With MGGAC, we obtain for Al₃BP₂As₂ (Pmm2) a reciprocal of the direction-averaged inverse hole effective mass of 0.379 m_e.
Calculations on Sc3Rh4Ga (R-3m) with DFT-r2SCAN yield an average volume per atom of 16 Å³/atom.
With DFT-r2SCAN, we obtain for the Mössbauer signal from 193Ir nuclei in Y₂TiIr₂ (C2/c) an Ir IS vs. Ir metal of 2.25 mm/s.
With DFT-PBEsol, we obtain for Y₃AsS₃ (Cm) (in the In₃AsS₃ lattice) a strong optical absorption onset E_onset at 10 μm⁻¹ of 1.756 eV, an optical reflectivity at a wavelength of 589 nm of 28.37 %, a RI at 589 nm of 3.162, an extinction coefficient at 589 nm of 0.579, a RI at 193 nm of 1.571 and an extinction coefficient at 193 nm of 1.711.
Calculations on Mg₃Mo₂O₈(SeO₃) (P1̄) with DFT-r2SCAN yield a Mo 4d orbital occupancy per atom of 3.4, a mean energy of the filled molybdenum 4d states measured from the valence band edge of -4.52 eV, a Se 4p orbital occupancy per atom of 2.1, a mean energy of the filled selenium 4p states measured from the valence band edge of -4.46 eV, an O 2p orbital occupancy per atom of 4.9 and a mean energy of the filled oxygen 2p states measured from the valence band edge of -2.68 eV.
With DFT-r2SCAN, we obtain for Sr₂CaSbO₆ (P2₁/c) a zz component of the Sr electric-field-gradient tensor in its principal axis system of -3.90 ×10²¹ V/m², an asymmetry parameter of the electric field gradient at Sr of 0.06, a magnitude of e²qQ/h at the Sr site of 28.7 MHz, a highest nuclear quadrupole resonance frequency of strontium of 4.79 MHz, a zz component of the Ca electric-field-gradient tensor in its principal axis system of -1.01 ×10²¹ V/m² and an asymmetry parameter of the electric field gradient at Ca of 0.72.
Calculations on Al₄₅.₂O₂₉.₁N₂₅.₈ glass with r2SCAN+rVV10 (remark: a learned potential made the glass) yield a mass density (ρ) of 3.11 g/cm^3.
Calculations on Mg₈Pt₄B (Fd3̄m) with DFT-r2SCAN yield a computed energy band gap of 0.0 eV.
Calculations on Ba₂H₃At (P3̄m1) with r2SCAN shifted to the HSE06 gap yield a long-wavelength refractive index of 2.10, an optical permittivity ε_opt of 4.39, a RI at 589 nm of 2.20, a long-wavelength Δn of 0.013, a birefringence (λ = 589 nm) of 0.032 and an Abbe coefficient of 14.
Calculations on CrPd₆Sb (P4/mmm) with DFT-r2SCAN yield a Cr 3d orbital occupancy per atom of 4.8, an occupied Cr 3d band center relative to the Fermi level of -1.68 eV, a Pd 4d orbital occupancy per atom of 9.4, an occupied Pd 4d band center relative to the Fermi level of -2.81 eV, a Sb 5s orbital occupancy per atom of 1.6 and an occupied Sb 5s band center relative to the Fermi level of -9.99 eV.
Calculations on Zr₂Si₂TeSe (P4mm) with DFT-r2SCAN yield a B_0 of 52 GPa.
Calculations on a (1 0 0) slab of BaTm₂S₄ (Pnma) (outermost layer Ba, subsurface S) with r2SCAN+rVV10 (remark: 4f levels left out) yield a computed E_g(surface) of 2.04 eV.
Calculations on B2 strontium monotelluride with DFT-HSE06 yield a computed minimum vertical gap between the valence and conduction bands of 1.06 eV, a computed E_g^SOC of 1.05 eV and a computed lowest direct energy gap with spin–orbit effects of 1.05 eV. Measurements on SrTe (Fm-3m) find a smallest direct gap of 3.6 eV (optical spectroscopy).
With r2SCAN+rVV10 with dielectric-dependent hybrid r2SCAN band edges, we obtain for P4̄m2 Ga₂AsP(100) [zincblende (110)] on top of F4̄3m SiGe(110) (remark: not checked against measurements) a valence band lineup (film measured from the substrate) of -0.53 eV and a conduction band lineup (film measured from the substrate) of 0.30 eV.
Calculations on Li₃PaI₂Cl₆ (C2/m) with r2SCAN shifted to the HSE06 gap + SOC yield a b-axis refractive index at 589 nm of 2.04, a 589 nm refractive index for polarization 16° off the c-axis of 2.09 and a real part of the refractive index at 589 nm with the electric field 16° off the a axis of 2.16.
With DFT-r2SCAN, we obtain for SrCaAl (Pnma) a magnetic moment of 0.0 μ_B/atom.
With r2SCAN+D3(BJ), we obtain for IrWO₅ (Amm2) a density of states N(E) averaged over approximately E_F ± 0.4 eV of 0.251 states/eV per atom.
Calculations on CaSc₄ (I4/mmm) with DFT-r2SCAN yield a magnetic moment of 0.0 μ_B/atom.
Calculations on Ce₃FeAlS₇ (P6₃) with DFT-r2SCAN yield a Ce 5d orbital occupancy per atom of 1.7, a Ce 4f orbital occupancy per atom of 1.2, a mean energy of the filled cerium 4f states measured from the valence band edge of -0.35 eV, a Fe 3d orbital occupancy per atom of 6.4, a mean energy of the filled iron 3d states measured from the valence band edge of -3.43 eV and an Al 3p orbital occupancy per atom of 1.6.
With DFT-r2SCAN, we obtain for Y₅Ni₆ (Cmmm) an average Bader volume of Y of 16.6 Å³ and an average Bader volume of Ni of 21.5 Å³.
With DFT-r2SCAN, we obtain for Sc₆Ir₇Ga₁₆ (Fm3̄m) (remark: metallic, and in good metals electrons carry most of the heat) a bulk-to-shear modulus ratio of 3.07, a longitudinal sound velocity v_L of 4.64 km s⁻¹, a sound velocity v_T (shear mode) of 2.21 km s⁻¹, a mean sound velocity v_m of 2.49 km s⁻¹, a Debye temperature θ_D of 293 K and an amorphous limit of the lattice thermal conductivity of 0.79 W/m·K.
Calculations on Ba₂MnNbO₆ (Fm3̄m) (NM calculation) with DFT-PBEsol yield an average volume per atom of 12 Å³/atom.
With DFT-r2SCAN, we obtain for Ba₂MgSeO₆ (Fm3̄m) (at a temperature of 300 K) a 50% quantile of the κ_L-weighted phonon frequency distribution for a 100 nm grain size of 85 cm-1 and a 90% quantile of the κ_L-weighted phonon frequency distribution for a 100 nm grain size of 218 cm-1.
With GW (G0W0 from r2SCAN), we obtain for cubic tricesium antimonide (Fm3̄m) a computed minimum vertical gap between the valence and conduction bands of 2.16 eV, a quasiparticle weight at the valence band maximum of 0.74, a QP weight at the CBM of 0.78, a computed E_g^SOC of 1.77 eV and a computed lowest direct energy gap with spin–orbit effects of 2.05 eV. In the lab, it shows a band gap of 1.6 eV (DO3). In the lab, Cs3Sb (alloy, Fd-3m) shows a band gap of 1.6 eV (300 K).
With r2SCAN with HSE06 band edges, we obtain for H at an interstitial site in T-yttrium orthotantalate (I4₁/a) a (1+/1-) CTL above the VBM of 4.03 eV and a (1+/1-) CTL below the CBM of 2.03 eV.
Calculations on Ca₂MgSn₃Te₆ (C2/m) with r2SCAN+rVV10 yield a magnitude of e²qQ/h at the Mg site of 2.77 MHz and a highest nuclear quadrupole resonance frequency of magnesium of 0.828 MHz.
Calculations on VNiAs₂ (Pnma) with DFT-r2SCAN yield a V 3d orbital occupancy per atom of 4.1, an occupied V 3d band center relative to the Fermi level of -2.27 eV, a Ni 3d orbital occupancy per atom of 8.9, an occupied Ni 3d band center relative to the Fermi level of -2.56 eV, an As 4s orbital occupancy per atom of 1.6 and an occupied As 4s band center relative to the Fermi level of -12.08 eV.
Calculations on copper(I) chromite (P6₃/mmc) with DFT-HSE06 yield a largest unsigned sphere-projected magnetic moment among chromium sites of 2.47 μB. Measurements on CuCrO2 (R-3m) find an ordered moment of 2.8 μB (single crystal, for Cr, 5 K, neutron diffraction).
With r2SCAN + SOC, we obtain for mobile electrons in Ba₃Ir₂H₁₂ (P3̄m1) a thermopower at 900 K for a doping level of 1e+18 cm⁻³ of -754 uV/K, a thermopower at 900 K for a doping level of 1e+19 cm⁻³ of -556 uV/K, a thermopower at 900 K for a doping level of 1e+20 cm⁻³ of -357 uV/K and a thermopower at 900 K for a doping level of 1e+21 cm⁻³ of -157 uV/K.
Calculations on V6PtIn (Pm-3) with DFT-r2SCAN yield a CIELAB lightness L* of 83, a color coordinate a* of -1, a b* coordinate in CIELAB colour space of 2 and a colour coordinate C* (CIELAB) of 2.
Calculations on BaFeSeO6 (C2) (spins 90° spiral) with DFT-PBEsol yield an average nearest-neighbor distance ⟨d_NN⟩ of 1.925 Å.
With r2SCAN+rVV10, we obtain for C₉H₁₀N₂S (P1̄) a formation energy of 0.0 eV per atom.